Computed values

We ran r²SCAN+rVV10 on La6Ge2TeSe3 [C2/m] and found that its volume is 30.1 Å³ per atom.
When Y6LuScO2 [Fm-3m] is calculated with PBEsol, the volume is 22.4 Å³ per atom.
When La4PdZn [P4/mcc] is calculated with r²SCAN, the volume is 30.3 Å³ per atom.
We ran r²SCAN on CaLaAgSe2S [Pnma] and found that its volume is 25.1 Å³ per atom.
We ran LDA on ordered SnSe0.5S0.5 [Pm] and found that its volume is 23.8 Å³ per atom.
We ran r²SCAN on MnTaO3 [R-3] and found that its volume is 11.6 Å³ per atom.
When PbHfV2O8 [P-1] is calculated with r²SCAN, the volume is 12.3 Å³ per atom.
When Mn3Fe2RuNi3Ga3 [Imm2] is calculated with PET-OMat-S (machine-learned potential), the volume is 12.3 Å³ per atom.
When Ba2SrUO6 [Fm-3m] is calculated with r²SCAN, the volume is 17.7 Å³ per atom.
We ran r²SCAN on Sc8P3NSe3 [R-3m] and found that its volume is 19.7 Å³ per atom.
When TbSc2 [R-3m] is calculated with r²SCAN, the volume is 27.2 Å³ per atom.
We ran MACE-MPA-0 (machine-learned potential) on ZrTa4Mo [Amm2] and found that its volume is 18.4 Å³ per atom.
When MnPt7Sb2 [I4/mmm] is calculated with r²SCAN, the volume is 17.6 Å³ per atom.
When ZnB2Se4 [Pc] is calculated with r²SCAN+rVV10, the volume is 18.4 Å³ per atom.
We ran r²SCAN on ordered Mg0.25Zn0.75 [P63/mmc] and found that its volume is 15.6 Å³ per atom.
When NaEuCoH6 [F-43m] is calculated with r²SCAN, the volume is 9.9 Å³ per atom.
When TaWSi4 [C2/m] is calculated with r²SCAN, the volume is 13.9 Å³ per atom.
When Zr4RhZn [I422] is calculated with r²SCAN, the volume is 19.7 Å³ per atom.
When AgTeO4 [P2/m] is calculated with r²SCAN+rVV10, the volume is 13.1 Å³ per atom.
When Pt4Cu3Al [I4/mmm] is calculated with PBEsol, the volume is 13.5 Å³ per atom.
When NaBi4Mg2O4F9 [Cc] is calculated with HSE06, the volume is 13.4 Å³ per atom.
When TiV2CN2 [I4mm] is calculated with TM, the volume is 9.1 Å³ per atom.
We ran SCAN+rVV10 on FeCo2Ga [Fm-3m] (ε_[111] = -0.75%, uniaxial) and found that its volume is 11.1 Å³ per atom. In the lab, unstrained FeCo2Ga (Fm-3m) shows a volume of 11.80 Å³/atom (diffraction).
We ran rev-vdW-DF2 on BiI [F-43m] and found that its volume is 52.4 Å³ per atom. In the lab, BiI (C2/m) shows a volume of 39.31 Å³/atom (diffraction).
When Ca5Mg2Zn [Pbam] is calculated with r²SCAN, the volume is 32.4 Å³ per atom.
When Y2Pd5Cu5 [Pmmm] is calculated with r²SCAN, the volume is 16.1 Å³ per atom.
We ran r²SCAN on Ca2CuZn5 [Cmcm] and found that its volume is 19.1 Å³ per atom.
We ran r²SCAN+rVV10 on C5H8S2 [P21/c] and found that its volume is 9.7 Å³ per atom. Experiment gives C5H8S2 (P21/c) a volume of 10.20 Å³/atom (173 K, diffraction).
We ran r²SCAN on UAl3C3 [P63/mmc] and found that its volume is 12.5 Å³ per atom.
When MgZn3STe3 [R3m] is calculated with r²SCAN, the volume is 27.2 Å³ per atom.
We ran PBEsol on Zr4HfSiN2 [P-6m2] (+1.2% biaxial strain in the (0001) plane) and found that its volume is 16.5 Å³ per atom.
When Sc5CBi2Sb [P4/mmm] is calculated with r²SCAN, the volume is 22.8 Å³ per atom.